crystal & space group & case & method & remark & formation enthalpy [eV per atom] & expt. \\
\hline
NbSn4S8Se2 & P3m1 & - & HSE06 hybrid DFT & doubtful: it includes the strain energy of another functional's geometry & -0.50 & - \\
monoclinic CmVO4 & No. 14 & - & r2SCAN meta-GGA & - & -3.13 & - \\
orthorhombic ordered Cs0.5Rb0.5BrF & No. 63 & - & HSE06 hybrid DFT & - & -1.87 & - \\
hexagonal Fe5La & No. 191 & - & r2SCAN meta-GGA & - & 0.13 & - \\
PtGeO2 & P4/nmm & - & vdW-DF-cx & doubtful: it includes the strain energy of another functional's geometry & -0.40 & - \\
orthorhombic Cu2La2O5 & No. 55 & - & r2SCAN meta-GGA & - & -2.39 & - \\
Sr3GaN3 & R3m & - & r2SCAN meta-GGA & - & -0.69 & - \\
tetragonal InZn3N3 & No. 137 & - & r2SCAN meta-GGA & - & -0.04 & - \\
tetragonal Ca3Rb4F10 & No. 139 & - & r2SCAN meta-GGA & - & -3.62 & - \\
SrCo(CO3)2 & P-1 & - & r2SCAN+U & - & -2.01 & - \\
monoclinic Ta2SiO7 & No. 4 & - & r2SCAN+rVV10 & - & -3.03 & - \\
cubic Be4PoTe3 & No. 215 & - & r2SCAN+rVV10 & - & -0.37 & - \\
Ti2Zn2Sn & Cmmm & - & r2SCAN meta-GGA & - & -0.26 & - \\
tetragonal Pb2Sr3O7 & No. 139 & - & HSE06 hybrid DFT & - & -1.87 & - \\
Mg7Cd24BeTe32 & Fmm2 & - & HSEsol & - & -0.64 & - \\
rhombohedral CsClF6 & No. 166 & - & r2SCAN meta-GGA & - & -1.29 & - \\
orthorhombic NbAlSn2O6 & No. 25 & - & r2SCAN meta-GGA & - & -2.30 & - \\
hexagonal Hf2CAs & No. 194 & - & DFT (PBEsol) & - & -1.04 & - \\
tetragonal Zn3Pd & No. 139 & - & r2SCAN meta-GGA & - & -0.36 & - \\
cubic strontium polonide & No. 225 & - & HSE06+D3 & - & -1.75 & - \\
AlIn3P3Sb & Pm & - & PET-OMat-S (machine-learned potential) & - & -0.24 & - \\
Rb2Si2O5 & P-43m & - & r2SCAN meta-GGA & - & -2.66 & Rb2Si2O5 (phase not stated): formation enthalpy = -589.3 kcal/mol, or -2.839 eV/atom (298 K) \\
TaCl4 & C2/m & - & r2SCAN+rVV10 & - & -1.63 & formation enthalpy = -705 kJ/mol (monoclinic, 298 K) \\
rhombohedral ordered ScSe0.5S0.5 & No. 160 & - & r2SCAN meta-GGA & - & -1.98 & - \\
Ca2CdI6 & P-31m & sheet, 1 layer & MACE-MPA-0+D3(BJ) (machine-learned potential) & - & -1.55 & - \\
tetragonal ordered Hf0.5Ti0.5In0.5Ga0.5 & No. 99 & - & r2SCAN meta-GGA & - & -0.37 & - \\
Mn2Sc2Se5 & C2/m & - & r2SCAN+rVV10 & - & -1.48 & - \\
HfSnVS6 & P312 & - & rev-vdW-DF2 & - & -0.99 & - \\
tetragonal PtMg2 & No. 140 & - & PET-OMAD-S (machine-learned potential) & - & -0.66 & formation enthalpy = -196 kJ/mol, or -0.676 eV per atom (at 298 K, by solution calorimetry) \\
cubic ordered Hg0.75Zn0.25Te & No. 215 & - & HSEsol & - & -0.34 & - \\
hexagonal Y5C & No. 187 & - & r2SCAN meta-GGA & - & -0.02 & - \\
Fr2AgSbI6 & Fm-3m & - & r2SCAN+rVV10 & - & -0.94 & - \\